Computed values

La3Rh2Pd2Sn4 (space group Immm) by r2SCAN meta-GGA => calculated band-gap energy (incl. SOC) 0.00 eV
AuCaSi3Y (space group Fmmm, #69) by r2SCAN meta-GGA => calculated band-gap energy (incl. SOC) 0.00 eV
Ba4CaIr3O12 (space group C2/m, #12) by r2SCAN meta-GGA => calculated band-gap energy (incl. SOC) 0.00 eV
Al1.25As0.75O3 (space group R-3c), random alloy by HSE06 hybrid DFT (remark: The cell didn't keep the structure that is given, since its atoms moved up to 2.1 Å from their sites, so its values are those of a distorted form; The semilocal gap was 0.09 eV narrower at other k-points than at the end members' valleys, so the gap is too wide by about that) => calculated band-gap energy (incl. SOC) 4.30 eV
Cu3Sb (space group Fm-3m, #225) by HSE06 hybrid DFT => calculated band-gap energy (incl. SOC) 0.00 eV
Au4LaPt2 (space group I4/mmm, #139) by r2SCAN meta-GGA => calculated band-gap energy (incl. SOC) 0.00 eV
In3Sb (space group Pmmm) by r2SCAN+rVV10 => calculated band-gap energy (incl. SOC) 0.00 eV
InxGa1−xAs (x = 0.622) (space group F-43m, #216), disordered solid solution by HSE06 hybrid DFT => calculated band-gap energy (incl. SOC) 0.59 eV, calculated band-gap bowing 0.53 eV
double perovskite Ca2FeOsO6 (space group P21/c) by r2SCAN+U => calculated band-gap energy (incl. SOC) 0.88 eV; vs lab value: band gap 1.2 eV
Al2CuIr (space group Cmme, #67) by r2SCAN meta-GGA => calculated band-gap energy (incl. SOC) 0.00 eV
Al2Co6Hf3 (space group Im-3m, #229) by r2SCAN meta-GGA => calculated band-gap energy (incl. SOC) 0.00 eV
Cu2ZnSn0.125Ge0.875S4 (space group Pmn2_1, #31), disordered solid solution by HSE06 hybrid DFT => calculated band-gap energy (incl. SOC) 1.69 eV, calculated band-gap bowing 0.13 eV
Mg4Au5Bi (space group P4/mmm) by HSE06 hybrid DFT => calculated band-gap energy (incl. SOC) 0.00 eV
Pd2Sn2Sr (space group I4/mmm, #139) by r2SCAN meta-GGA => calculated band-gap energy (incl. SOC) 0.00 eV
GaIrNb (space group P-62m, #189) by r2SCAN meta-GGA => calculated band-gap energy (incl. SOC) 0.00 eV
FrTlH (space group R-3m) by HSE06 hybrid DFT => calculated band-gap energy (incl. SOC) 0.76 eV